DFT results

Task: estimate the hybrid DFT (HSE06) result for rubidium hexafluorotitanate(IV) (P63mc).
Answer: theoretical band gap 7.26 eV

Task: estimate the DFT (r2SCAN) result for Sr2Ir2CuSi3 (Amm2).
Answer: volume 18.9 Å³ per atom

Task: estimate the r2SCAN+rVV10 result for caesium calcium chloride (R-3m).
Answer: volume 31.7 Å³ per atom

Task: estimate the r2SCAN+rVV10 result for Te4O9 (R-3) (remark: without LO-TO splitting).
Answer: highest zone-center phonon 802 cm⁻¹

Q: What does DFT-PBEsol give for a (100) film of Pt2GeSi (about 7 Å thick (on the ordered crystal's own axes), with Pb for the outermost Ge)?
A: The density of states within about 0.2 eV of the Fermi level is 0.384 states/eV per atom.

Task: estimate the DFT (r2SCAN) result for NbRe2B (Cmcm).
Answer: density 15.08 g/cm³, cohesive energy 7.36 eV/atom and states at Fermi level 0.25 per eV per atom

Q: What does DFT (LDA) give for scandium-site tungsten (WSc) in CsCl-type ScAl (1 in every 16 substituted) (remark: doubtful: it includes the strain energy of another functional's geometry)?
A: The substitution energy is 2.11 eV.

Q: What does LAK give for MnFe2PdNi8 (P4mm)?
A: The magnetic moment is 1.37 μB per atom.

Task: estimate the r2SCAN+rVV10 result for K5I4Br (C2/m).
Answer: density 3.15 g/cm³, energy above competing phases 4 meV/atom and cohesive energy 2.94 eV/atom

Task: estimate the r2SCAN+rVV10 result for RbTl2BSe3 (P21/c).
Answer: energy above competing phases 9 meV/atom

Q: What does DFT (r2SCAN) give for SmHS (P-6m2) (remark: 4f levels left out)?
A: The theoretical band gap is 2.19 eV.

Task: estimate the DFT (r2SCAN) result for CdS (P63/mmc).
Answer: energy relative to the wurtzite structure 132.0 meV/atom

Q: What does r2SCAN+rVV10 give for Cs2PdAs2 (Cmcm)?
A: The volume is 33.8 Å³ per atom.

Q: What does DFT (r2SCAN) give for YAlSi (P-6m2)?
A: The density is 3.97 g/cm³, the energy above competing phases is 10 meV/atom, the cohesive energy is 4.79 eV/atom and the states at Fermi level is 0.13 per eV per atom.

Task: estimate the DFT (r2SCAN) result for Cu11O6 (C2/m).
Answer: volume 12.7 Å³ per atom

Q: What does DFT-PBE give for aluminium orthovanadate (F-43m)?
A: The density is 1.83 g/cm³, the energy above competing phases is -64 meV/atom and the cohesive energy is 6.20 eV/atom.

In experiments on Pb (Fm-3m), the volume is 30.33 Å³/atom (diffraction).
Q: What does DFT (r2SCAN) give for Pb (Fm-3m)?
A: The volume is 31.3 Å³ per atom.

Q: What does DFT (r2SCAN) give for LaRh2In2 (P4/nmm)?
A: The density is 8.63 g/cm³, the cohesive energy is 4.56 eV/atom and the states at Fermi level is 0.50 per eV per atom.

Q: What does MEAM (force field) give for B2 MgY (uniaxial strain ε = +0.8% along [110])?
A: The lowest optical phonon at the zone centre (negative if imaginary) is 154.9 cm⁻¹.

Q: What does DFT (r2SCAN) give for SrPd2ZnGa (I4mm)?
A: The density is 7.26 g/cm³ and the states at Fermi level is 0.56 per eV per atom.

Task: estimate the hybrid DFT (HSE06) result for CuScS2 (P3m1).
Answer: magnetic moment 0.00 μB per atom

Task: estimate the GW (G0W0 from r2SCAN) result for scheelite-type barium tungsten oxide (start: r²SCAN).
Answer: theoretical band gap 7.36 eV

Q: What does HSE06@PBE give for an ultrathin sheet of molybdenum(IV) selenide (two monolayers in the same orientation, selenium above molybdenum)?
A: The theoretical smallest direct gap is 1.981 eV.

Q: What does hybrid DFT (HSE06) give for AgAlSiSe4 (I-4)?
A: The theoretical least direct gap is 3.37 eV.